## K4Po3 in P63mc
r2SCAN+rVV10 results
remark: without LO-TO splitting
highest optical phonon frequency at Γ: 128 cm^-1

## TiSnSe₄ in C2/m, #12, 2D sheet, 1L
LDA results
cleavage energy E_cl: 0.27 J/m2

## BeSiP₂ in Pna2₁, #33
r²SCAN results
ρ: 2.46 g/cm^3
signed distance to the hull of all other phases (positive above): 13 meV/atom
cohesive energy per atom: 4.25 eV per atom

## AlBF₆ in Fm-3m, #225
GGA-PBE results
bulk modulus: 143 GPa

## MgZn₂O₃ in P-3m1, #164, under 12 GPa
r²SCAN results
theoretical band gap E_g: 2.75 eV
experiment: MgZn2O3 (alloy, P63mc): band gap = 3.99 eV (film, optical transmission)

## defect chalcopyrite CdIn₂Te₄
r2SCAN, averaged at 300 K results
avg. m_h*: 0.51 mₑ

## PdSeS in P2₁2₁2₁, #19
HSE06 results
theoretical band gap E_g: 0.81 eV
experiment: PdSeS (alloy, Pbca): band gap = 0.65 eV

## zinc-blende ZnSe in F-43m, #216
GGA-PBEsol results
CBM effective mass: 0.09 mₑ
experiment: electron mass = 0.137 m_e (bare mass, polaron effect removed, cyclotron resonance)

## SrB2 in P6/mmm
GGA-PBEsol results
E_f: 0.13 eV per atom

## ordered RbZnAs₀.₅P₀.₅ in P-6m2, #187
r2SCAN+rVV10 results
volume: 26.7 Å³ per atom

## Ru₂AlSi in P4/mmm, #123, (1,1) superlattice
SevenNet-0 (machine-learned potential) results
Hill shear modulus: 68.65 GPa
isotropic Young's modulus in the Voigt–Reuss–Hill (VRH) scheme: 188.2 GPa
Hill-averaged Poisson ratio: 0.370
polycrystalline P-wave velocity: 6.371 km/s
polycrystalline shear wave velocity: 2.890 km/s
θ_D from elastic constants: 412.7 K

## CaMnO2 in Fd-3m
r2SCAN+rVV10 results
magnetization M: 0.00 Bohr magnetons per atom

## otavite (CdCO3) in R-3c, at 12 GPa
GGA-PBEsol results
frequency of the lowest Γ-point optical mode (negative values denote imaginary frequencies): -37.86 cm^-1

## CsPrMo₂O₈ in Pccm, #49
HSE06 results
remark: 4f levels left out
theoretical direct gap E_g^dir: 5.29 eV

## TiNi₂Be₃ in P6/mmm, #191
r²SCAN results
magnetization M: 0.07 Bohr magnetons per atom

## Mg₂P₂Se₆ in R-3, #148
r2SCAN+rVV10 results
smallest splitting between the lowest and next conduction bands near the conduction band minimum: 0.13 eV
smallest energy separation to the next band among states near the valence band maximum: 0.29 eV

## Ni2RuGa3 in P-3m1
GGA-PBEsol results
volume: 12.5 Å³ per atom

## BaMgCoIn₄ in P4/mmm, #123
r²SCAN results
saturation magnetisation μ_0M_s: 0.00 T
magnitude of the spin polarisation P at the Fermi energy: 0.0 %

## Bi3SbTe6 in Pm
HSE06@PBE results
theoretical band gap E_g: 0.49 eV

## Na₂Yb₂Bi₂F in I4/mmm, #139
HSE06 results
theoretical band gap E_g: 0.00 eV

## Li3Sb in Fm-3m, -2.25% uniaxial strain along [111]
HSE06@PBE results
theoretical direct gap E_g,dir: 3.038 eV
experiment: Li3Sb (Fm-3m): smallest direct gap = 3.1 eV (film, optical)

## Ge₂OS in P2₁, #4
G0W0 from r2SCAN results
theoretical G₀W₀ quasiparticle band gap: 2.58 eV

## alpha-AgF₂ in Pbca, #61, 2D sheet, 1L
r2SCAN+D3(BJ) results
cleavage energy E_cl: 0.69 J/m2

## LiTiReAs in F-43m, #216
r²SCAN results
E_f: -0.19 eV per atom